DFT results

Crystal; Symmetry; System; Method; Remark; Result; lab value
B2NAs; P-4m2, no. 115; under uniaxial strain of -1.5% in the [110] direction; r²SCAN; -; mean transverse strain 0.291 %; -
BaAlGeH; P3m1, no. 156; +2% equibiaxial strain in (0001), other strain components zero; BLYP; -; "energy relative to the unstrained cell 6.644 meV/atom; mean in-plane stress, positive in tension 2.171 GPa"; -
CdHg3S4; P-43m; -; HSE; doubtful: it includes the strain energy of another functional's geometry; energy of mixing from HgS and CdS in the F-43m structure 0.268 meV/atom; -
ZrH; P4/nmm, no. 129; -; vdW-DF3-opt2; -; net magnetic moment 0.0 μB/atom; -
TcCl4; Cmmm, no. 65; -; r²SCAN+rVV10; -; formation energy -1.0 eV/atom; -
Y3GaN4; Pm-3m, no. 221; -; GGA-PBEsol; -; "lattice constant a 4.761 Å; density 6.039 g/cm³; mean distance to the nearest neighbour 2.380 Å"; -
PbFe2V2O8F2; C2/m, no. 12; -; r²SCAN+U; -; "largest atomic moment 4.02 μB; magnetisation 0.00 T; lead of parallel spins over the best other order -10 meV per magnetic atom"; -
marcasite-type RuAs2; -; +2% equibiaxial strain in (001), other strain components zero; GW (G₀W₀@PBEsol); -; computed band gap 0.7 eV; unstrained RuAs2 (Pnnm): optical gap = 0.8 eV (powder, 295 K, approximate, diffuse reflectance)
CsNa3I4; Pm-3m, no. 221; -; GGA-PBEsol; -; "density 3.584 g/cm³; mean distance to the nearest neighbour 3.451 Å; lattice constant a 6.901 Å; mean distance from Na to its 6 nearest neighbours 3.451 Å; mean distance from Cs to its 6 nearest neighbours 3.451 Å"; -
LaMn2Ni3; P6/mmm, no. 191; -; r²SCAN; -; formation energy -0.2 eV/atom; -
wurtzite GaN; P6_3mc, no. 186; under uniaxial strain of -3% in the [0001] direction; GFN1-xTB (tight binding); -; volume 13 Å³/atom; unstrained GaN (P63mc): volume = 11.52 Å³/atom (diffraction)
NaLa(CO3)2; Pmc21; -; PBE0; -; "computed least direct gap 6.53 eV; density 3.59 g/cm³; energy above competing phases 25 meV/atom"; -